First-principles data

r²SCAN+U gives NiCr2O4 (nickel chromite) (Ima2) a band-gap shift per unit pressure of -4.2 meV/GPa, a computed V(dE_g/dV) of 0.79 eV, a computed rate of change of the minimum vertical gap with the natural logarithm of volume of 0.67 eV, a logarithmic derivative of the magnetic moment with respect to volume of 0.22 and a bulk modulus under hydrostatic loading of 189 GPa. In the lab, NiCr2O4 (I41/amd) shows a bulk modulus of 183 GPa (powder, 300 K, synchrotron XRD in helium-loaded diamond-anvil cell).
r2SCAN meta-GGA predicts that Y3ScIn (Cmcm) has a magnitude of the In quadrupole coupling constant of 47.1 MHz and a maximum indium nuclear quadrupole resonance (NQR) frequency of 7.71 MHz.
r2SCAN meta-GGA predicts that BaMg2RuGa (P4/mmm) has a magnitude of the Mg quadrupole coupling constant of 16.6 MHz, a maximum magnesium nuclear quadrupole resonance (NQR) frequency of 4.93 MHz, an electric field gradient V_zz at Ru of -3.93 ×10²¹ V/m², an asymmetry parameter η of the Ru EFG tensor of 0.00, a magnitude of the Ru quadrupole coupling constant of 43.7 MHz and a maximum ruthenium nuclear quadrupole resonance (NQR) frequency of 13.1 MHz.
r2SCAN meta-GGA gives PaTc2Ga (P4/mmm) a magnitude of the Ga quadrupole coupling constant of 12.3 MHz and a maximum gallium nuclear quadrupole resonance (NQR) frequency of 6.14 MHz.
r2SCAN meta-GGA predicts that Sc2AgIn5 (Pbam) has an imaginary part of the interband dielectric function at 0.5 eV of 54, an imaginary part of the interband dielectric function at 0.75 eV of 36, an imaginary part of the interband dielectric function at 1 eV of 36, an imaginary part of the interband dielectric function at 1.25 eV of 40, an imaginary part of the interband dielectric function at 1.5 eV of 42 and an imaginary part of the interband dielectric function at 2 eV of 29.
MACE-MPA-0 (machine-learned potential) gives Pt5Cu3 (R-3m) a bulk modulus B_0 of 214 GPa.
r²SCAN+rVV10 gives Pb2Cl3F (C2/m) an electron occupation of the 6s subshell per lead atom of 2.0, a normalized first moment of the occupied Pb 6s projected density of states about the VBM of -5.57 eV, an electron occupation of the 6p subshell per lead atom of 0.9, a normalized first moment of the occupied Pb 6p projected density of states about the VBM of -2.73 eV, an electron occupation of the 3p subshell per chlorine atom of 5.4 and a normalized first moment of the occupied Cl 3p projected density of states about the VBM of -1.63 eV.
r2SCAN meta-GGA gives Cd(HF)(AsF6)2 (P21/c) an electron occupation of the 1s subshell per hydrogen atom of 0.2, a normalized first moment of the occupied H 1s projected density of states about the VBM of -5.17 eV, an electron occupation of the 2p subshell per fluorine atom of 5.6 and a normalized first moment of the occupied F 2p projected density of states about the VBM of -1.82 eV.
HISS gives MnZnSn (P4/nmm) (remark: not the ground state) a lowest ω_opt(Γ) (< 0 if imaginary) of 67.04 cm-1.
r2SCAN meta-GGA predicts that LaRu2RhGa4 (R-3m) has an asymmetry parameter η of the Rh EFG tensor of 0.00.
r²SCAN+D3(BJ) gives a neutral H interstitial in AgCN4H4 (P-1) (40-atom cell) a computed largest eigenvalue gap in the neighborhood of the Fermi level of 1.312 eV and a computed energy separation between the highest filled and lowest empty states of 1.312 eV.
r²SCAN+U+rVV10 predicts that NaCa2MnBr8 (P2/m) has an electron band mass of 27.00 m_e.
r²SCAN+rVV10 with HSE06 band edges gives lithium in an interstitial position in 1T-hafnium disulphide (P-3m1) a trap level E_t − E_v (+/0) of 1.83 eV and a trap depth E_c − E_t (+/0) of 0.02 eV.
r²SCAN+U gives Mg2FeAsO6 (R3) (for T = 300 K) a lattice contribution to the thermal conductivity of 12 W/m-K, a lattice thermal conductivity without isotope scattering of 12 W/m-K, a lattice thermal conductivity of a polycrystal with 100 nm grains of 7.5 W/m-K, a thermal diffusivity of the lattice of 4.0 mm²/s, an isochoric heat capacity per unit volume of 3.06 MJ/(m³ K) and an anharmonic linewidth/frequency (heat-capacity-weighted, %) of 1.3.
r2SCAN meta-GGA predicts that Ti3InN (P4/mmm) (no spin) has a volumetric mass density of 6.18 g/cc, a cohesive energy E_c of 5.22 eV per atom and a density of states at the Fermi level of 0.836 per eV per atom. In experiments on Ti3InN (cubic, Pm-3m), the density is 6.15 g/cm³ (X-ray density).
HSE06 hybrid DFT predicts that Na2Sr3Cl8 (C2/m) has a computed E_g (direct) of 6.53 eV and a computed band gap including spin-orbit coupling of 6.52 eV.
r2SCAN meta-GGA gives the (0001) surface of Mg3FeAl9Si5 (P-62m) (ending in 2 Si over 3 Al and, on the other side, ending in Mg3Si over 2 Si) a γ_avg of 0.95 J/m² and a directionally averaged mean tensile surface stress f of 0.6 N/m.
r2SCAN meta-GGA gives calcium metagermanate perovskite (Pnma) ((100) biaxial strain, ε = -0.75%) a lowest ω_opt(Γ) (< 0 if imaginary) of 151.5 cm-1, a direction-averaged optical dielectric constant of 4.046 and a long-wavelength index of refraction (isotropic average) of 2.012.
r2SCAN meta-GGA predicts that Tl2Ta2(HP5O16)(PO4)2 (P21/m) has a bulk modulus under hydrostatic loading of 32.3 GPa.
r2SCAN meta-GGA predicts that LiLaO2 (P21/c) (for T = 300 K) has a cubic anharmonic force as a percentage of the harmonic force at classical thermal displacements of 15, a percentage contribution of four-phonon processes to the scattering of heat-carrying phonons of 10 and a coherence contribution to lattice thermal conductivity in percent of 21.
r²SCAN with HSE06 band edges gives substitutional strontium on the calcium site in cotunnite-type calcium hydride (Pnma) (under the most favorable growth conditions for the defect) a ΔE_f(q = +2) with the Fermi energy at the VBM of -1.67 eV and a ΔE_f(q = 0) with the Fermi energy at the VBM of 0.16 eV.
DFT-LDA gives Ga2SiSe (I-42d) a directionally averaged hole effective mass (harmonic mean) of 0.145 m_e.
r²SCAN + spin-orbit coupling predicts that Hf3VRu4 (P4/mmm) has a vanadium orbital moment m_orb for S ∥ a of -0.011 μ_B and an orbital magnetic moment of vanadium with spins along the b axis of -0.005 μ_B.
r²SCAN+rVV10 predicts that CsNaVSe3 (Cmcm) has a hull distance of 37 meV per atom, a cohesive energy E_c of 3.67 eV per atom and a volumetric mass density of 4.23 g/cc.
PET-MAD-S 1.6 (machine-learned potential) gives Na2InAsIBr5 (P1) a mean atomic volume of 32.8 Å3/atom.
r2SCAN meta-GGA gives Zr2Mn3Ru (P63/mmc) a magnetic moment per atom of 0.00 μB/atom.
r2SCAN meta-GGA predicts that Pd4Au5Bi (C2/m) has an imaginary part of the interband dielectric function at 3 eV of 11 and an imaginary part of the interband dielectric function at 5 eV of 5.6.
HSE06 hybrid DFT gives a Sr3Ga3N5(100) slab (P-1) (top layer N, then 2 Sr, from the bulk band edges) a surface electron affinity χ of 1.05 eV.
r²SCAN+U+rVV10 predicts that VOF2 (vanadyl difluoride) (Pmma) has a bulk modulus B_0 of 143 GPa.
AM05 predicts that In4AlAs3Sb2 (R3m) has an electronic DOS in a window of about ±0.2 eV centered on the Fermi energy of 0.039 states/eV per atom.
DFT (PBEsol) predicts that Zr4CN3 (Pm) has an electronic DOS in a window of about ±0.2 eV centered on the Fermi energy of 0.366 states/eV per atom, a shear modulus (VRH average) of 41.78 GPa, a Young's modulus E in the Hill approximation of 117.2 GPa, a Poisson's ratio (Voigt–Reuss–Hill average) of 0.403, a polycrystalline longitudinal sound velocity of 6.333 km/s and a S-wave velocity of the polycrystalline material of 2.552 km/s.
r²SCAN + spin-orbit coupling predicts that p-type conduction in davidlloydite (Zn3(AsO4)2·4H2O) (remark: The holes are so heavy that they may hop rather than move in bands, which the calculation assumes) has a (PF/τ)_max (300 K) of 12 ×10¹⁰ W/(m K² s), a (PF/τ)_max (600 K) of 14 ×10¹⁰ W/(m K² s) and a (PF/τ)_max (900 K) of 14 ×10¹⁰ W/(m K² s).